Formula	Space group	System	Functional	Remark	Result	experiment
ytterbium oxide chloride	R3̄m	-	DFT (r2SCAN)	-	heat of formation -3.07 eV atom⁻¹	formation enthalpy -3.323 eV/atom (298.15 K)
LiInSnTe₄	I4̄	-	r2SCAN with spin-orbit coupling	-	Eg (r2SCAN+SOC) 0.48 eV	-
FeVO₃	P1̄	-	r2SCAN+U	-	ρ_calc 4.95 g/cm³; E_hull (compound itself excluded from the hull) 24 meV/atom	-
Rb₃Mn₂OsH₉	R3̄m	-	r2SCAN+rVV10	-	ρ_calc 4.38 g/cm³; E_hull (compound itself excluded from the hull) 23 meV/atom; E_coh 2.85 eV atom⁻¹	-
SbSiTe3	R-3	-	r2SCAN+rVV10	-	ρ_calc 5.46 g/cm³; E_hull (compound itself excluded from the hull) -37 meV/atom; E_coh 3.16 eV atom⁻¹	-
VFe₂Ga	Fm3̄m	-	DFT (LDA)	doubtful: the average over energy may be far from the value at the Fermi level itself, and can even change the other way	mean density of states in a window of roughly ±0.2 eV centred on EF 0.164 states/eV per atom	-
Na₂Ca₂N	P3̄m1	-	optB86b-vdW	-	volume 28.1 Å³/atom	-
W₂BeB	Amm2	-	the learned potential PET-MAD, at its own relaxed structure and not DFT's	-	V0 (MLIP-relaxed structure) 10.78 Å³/atom; ML-potential energy of formation for structures optimised with the same potential -0.365 eV atom⁻¹; energy relative to competing phases from a machine-learning potential at its own optimized geometries -31 meV/atom	-
1T-stannic selenide	-	sheet, 3 ML	optB88-vdW	-	energy of cleavage 0.35 J/m2	-
Sr3Ga2TiO8	Pc	-	hybrid DFT (HSE06)	-	computed Eg 3.04 eV	-
SrAlF5	I4/m	-	DFT (r2SCAN)	-	volume 12.7 Å³/atom	SrAlF5 (P21/c): volume 12.76 Å³/atom (295 K, diffraction)
LiPt2Be	P4/mmm	-	DFT (r2SCAN)	-	volume 11.6 Å³/atom	-
VTcOF₅	P2/c	-	r2SCAN+U	-	computed direct gap Eg^dir 0.34 eV	-
CdHg₂Zn₂Te₅	Cm	-	DFT (LDA)	-	a 14.61 Å; b lattice parameter 4.414 Å; length of lattice vector c 10.84 Å; ρ_calc 6.981 g/cm³; mean nearest-neighbor separation 2.670 Å; ∠(a, c) of the conventional cell 119.2 °	-
wurtzite ZnO	P63mc	-	Tersoff (force field)	-	volume 11.8 Å³/atom	volume 11.90 Å³/atom (293 K, diffraction)
ScRh₃B	Pmm2	-	DFT-PBEsol	-	net spin moment 0.00 μB per atom	-